First-principles data

compound; symmetry; case; functional; remark; result; experimental value
Cu4Tm2Rb3Br13; Pn-3; -; r²SCAN+rVV10; -; electron band mass 0.42 m_e; -
MgTa2O6; P42/mnm; -; optB88-vdW; -; computed bandgap energy 2.96 eV; band gap 4.28 eV (absorption edge in optical transmission)
TaSr2N3; C2/c; nitrogen interstitial (N_i), under the most favorable growth conditions for the defect; r²SCAN with HSE06 band edges; further charges may be stable; "formation energy E_f of the defect with charge +1 for a Fermi level at the top of the valence band 0.92 eV; formation energy E_f of the defect with charge 0 for a Fermi level at the top of the valence band 1.93 eV; formation energy E_f of the defect with charge -1 for a Fermi level at the top of the valence band 4.13 eV; formation energy E_f of the defect with charge -2 for a Fermi level at the top of the valence band 7.66 eV"; -
Cr2WV3; P4/mmm; -; DFT-r2SCAN; -; "N(E_F) with SOC 0.84 per eV per atom; E_coh with spin-orbit coupling 4.73 eV per atom"; -
chromium phosphate; Imma; -; r²SCAN+U; -; "mean phonon frequency ⟨ω⟩ for Cr atoms 321 1/cm; mean phonon frequency ⟨ω⟩ for P atoms 638 1/cm; mean phonon frequency ⟨ω⟩ for O atoms 543 1/cm"; -
Ba2CO3F2; Pbcn; -; DFT-r2SCAN; -; "rms atomic displacement of barium per Cartesian direction at 298 K 0.095 angstrom; rms atomic displacement of carbon per Cartesian direction at 298 K 0.098 angstrom; rms atomic displacement of oxygen per Cartesian direction at 298 K 0.124 angstrom; rms atomic displacement of fluorine per Cartesian direction at 298 K 0.117 angstrom"; -
Y4O4S3; Amm2; p-type transport; r²SCAN with spin–orbit coupling; -; "S at carrier concentration 1e+18 cm⁻³ and T = 300 K 527 uV/K; S at carrier concentration 1e+19 cm⁻³ and T = 300 K 330 uV/K; S at carrier concentration 1e+20 cm⁻³ and T = 300 K 151 uV/K; S at carrier concentration 1e+21 cm⁻³ and T = 300 K 38 uV/K"; -
Mn4Li3As4; P-42m; -; DFT-r2SCAN; -; cell volume per atom 19.4 Å^3/atom; -